Formula	Symmetry	Case	Method	Remark	Result	lab value
CuSbAsO6	C2/c	-	DFT (r2SCAN)	-	electron band mass 4.90 m₀	-
glassy In22.7Ga11.7Sn4.7O60.9	-	-	r²SCAN+rVV10	a learned potential made the glass; this method failed its lab check; its conductivities tend to be low	κAF(100 K) 0.447 W/m·K; κAF(150 K) 0.584 W/m·K; κAF(200 K) 0.678 W/m·K; κAF(250 K) 0.743 W/m·K; κAF(400 K) 0.843 W/m·K; κAF(500 K) 0.873 W/m·K	-
orthorhombic strontium zinc phosphide Sr2ZnP2	#72	P_Zn, at the chemical potential limit most favorable to the defect	r²SCAN+rVV10 with HSE06 band edges	further charges may be stable	defect formation energy at the valence band maximum (q = +3) 0.72 eV; defect formation energy at the valence band maximum (q = +2) 1.03 eV; defect formation energy at the valence band maximum (q = +1) 1.26 eV; defect formation energy at the valence band maximum (q = 0) 2.00 eV; defect formation energy at the valence band maximum (q = -1) 2.85 eV	-
BaPtGe2	Cmcm	-	DFT (r2SCAN)	-	bulk modulus K 76 GPa	-
tetragonal CaB2C2	#140	-	r²SCAN, without spin-orbit coupling, over all directions	-	electron band mass 0.60 m₀	-
tetragonal zirconium niobium germanide Zr2NbGe	#123	-	DFT (r2SCAN)	-	D(EF) 0.83 per eV per atom	-
monoclinic TlAlGeS3	#11	-	DFT (r2SCAN)	-	shortest Ge–S bond length 2.33 angstrom; shortest Al–S bond length 2.37 angstrom; shortest Tl–S bond length 3.12 angstrom	-
tetragonal calcium magnesium cobalt oxide CaMg14CoO16	#123	600 K	r²SCAN+U	-	phonon frequency below which 50% of the heat is carried 89 cm-1; phonon frequency below which 90% of the heat is carried 264 cm-1	-
cubic Cd3Al2Si3O12	#230	-	r²SCAN shifted to the HSE06 gap	-	n∞ 1.79; clamped-ion dielectric permittivity ε(∞) 3.19; refractive index at 589 nm 1.81; Abbe number 61; absorption threshold for vertical transitions at α = 1 μm⁻¹ 5.79 eV; calculated offset of the absorption onset above the band gap 0.83 eV	refractive index = 1.817 (at 589 nm)
rhombohedral Nb12Sb7Te21	#160	pH: 7	a Pourbaix diagram (r²SCAN+rVV10, with tabulated energies of ions and oxides)	-	Pourbaix decomposition energy at pH 7 and 0 V 0.58 eV/atom; fraction of atoms, not counting oxygen and hydrogen, that pass into solution or the gas phase at pH 7 and a potential of 0 V 0.00 %	-
cubic Si(100)/TiO2(112) [I4_1/amd] interface	-	-	r²SCAN+rVV10 with HSE06 band edges	-	valence-band edge of Si above that of TiO2 2.55 eV; conduction-band edge of Si above that of TiO2 0.07 eV	the interface of Si with TiO2 (amorphous): conduction band offset = 0.1 eV (TiO2's edge is the higher, film); the interface of Si with TiO2 (anatase): valence band offset = 1 eV (Si's edge is the higher, film, amorphous interfacial layer present, temperature-dependent leakage current)
cubic TaNbCr4 intermetallic	#216	-	DFT (r2SCAN)	-	unscreened free-electron (Drude) plasma energy 4.11 eV; ħω of the lowest plasmon 10.47 eV; solar absorptance αs (opaque) 38 %; visible transmittance T_vis at a film thickness of 10 nm 8 %; interband ε2 averaged over 800–2500 nm 33	-
orthorhombic YSBr	#59	-	r²SCAN+rVV10	-	formation energy relative to the convex hull 0.0 meV per atom; cohesive energy Ec 5.27 eV/atom; ρ_calc 3.82 g cm⁻³	density = 3.79 g/cm³ (FeOCl type, X-ray density)
tetragonal lithium thallium sulfide LiTlS	#129	-	rev-vdW-DF2	-	elastic constant C33 27.71 GPa; elastic constant C44 6.15 GPa; polycrystalline Poisson's ratio ν (Hill average) 0.326; longitudinal sound velocity vl (polycrystalline) 2.556 km s⁻¹; transverse elastic wave velocity in the polycrystal 1.298 km s⁻¹; θD from elastic constants 155.3 K	-
Be(0001) in contact with bixbyite-type Sc2O3(110)	-	-	r²SCAN+rVV10	this method failed its lab check	interfacial cleavage energy 1.23 J m⁻²; work of adhesion (limited to the metal's work of cohesion) 1.23 J m⁻²; θc 113 deg	-
hexagonal Mg4Pd2InGa intermetallic	#187	-	DFT (r2SCAN)	-	second-order elastic constant C11 141 GPa; second-order elastic constant C12 80.6 GPa; second-order elastic constant C13 40.0 GPa; second-order elastic constant C33 111 GPa; second-order elastic constant C44 34.0 GPa	-
Au2SnTe3	Imm2	-	r²SCAN+rVV10	-	modulus of elasticity in shear 13.9 GPa; Young's modulus 38.5 GPa; Poisson's coefficient ν 0.38; ρ_calc 7.74 g cm⁻³; bulk modulus 54.2 GPa; A^U 1.1	-
K2Pu2I2Cl5	I4/mmm	-	r²SCAN+rVV10	-	calculated electronic band gap 0.00 eV	-
monoclinic TiTaRh intermetallic	#12	-	DFT (r2SCAN)	-	real permittivity ε′ at 633 nm 3.6; ε2 at 633 nm 26	-
rhombohedral ytterbium indium phosphide YbIn2P2	#166	-	DFT (r2SCAN)	-	real permittivity ε′ at 633 nm 12; ε2 at 633 nm 3.7	-
tetragonal Sr2NiScPO3	#129	-	DFT (r2SCAN)	-	unscreened free-electron (Drude) plasma energy 2.93 eV; lowest bare plasma energy over all polarisations 0.01 eV; ħω of the lowest plasmon 1.28 eV; interband absorption edge 1.41 eV; width of the transparent window on the high-energy side of the plasmon 0.13 eV; solar absorptance αs (opaque) 70 %	-
tetragonal WSi2	I4/mmm	(103) surface	DFT (r2SCAN)	-	E_vac − EF 4.55 eV	WSi2 (I4/mmm): work function = 4.7 eV (300 K)
monoclinic ScTi3Mn8 intermetallic	#8	-	DFT (r2SCAN)	-	cohesive energy Ec 3.76 eV/atom	-
orthorhombic Ti3Ru3IrPt2Sn3	#44	-	DFT (r2SCAN)	doubtful: the average over energy may be far from the value at the Fermi level itself, and can even change the other way	density of electronic states g(E) within roughly 0.4 eV on either side of the Fermi level 0.319 states/eV per atom	-